{"compound": "Sr2In3", "space_group": "No. 43", "method": "DFT-r2SCAN", "compression modulus [GPa]": 35}
{"compound": "CaIrSn2", "space_group": "Cmcm", "method": "DFT-r2SCAN", "transition temperature Tc calculated with μ* set to 0.10 [K]": 0.00, "transition temperature Tc calculated with μ* set to 0.16 [K]": 0.00}
{"compound": "TlLu(CO3)2", "space_group": "No. 15", "method": "DFT-r2SCAN", "remark": "without LO-TO splitting", "maximum zone-center phonon frequency (no LO-TO splitting) [cm^-1]": 1504}
{"compound": "Au4BiSb3", "space_group": "No. 221", "method": "DFT-r2SCAN", "compression modulus [GPa]": 90}
{"compound": "tetragonal Mo2N(001)/tetragonal FeGa3(001)", "method": "r2SCAN+rVV10", "remark": "this method failed a lab check: work of separation", "work per unit area to separate the interface into two free surfaces [J/m2]": 2.91}
{"compound": "CaAs2", "space_group": "No. 33", "method": "DFT-HSE06", "calculated VBM–CBM gap [eV]": 1.50}
{"compound": "cubic RbCaF3", "method": "r2SCANh", "compression modulus [GPa]": 56, "measured": "bulk modulus 50 GPa (295 K, high-pressure neutron powder diffraction)"}
{"compound": "(10-10) BaLa2Se3 surface", "space_group": "No. 164", "system": "3.8 Å slab", "method": "DFT-HSE06", "electron work function [eV]": 2.98}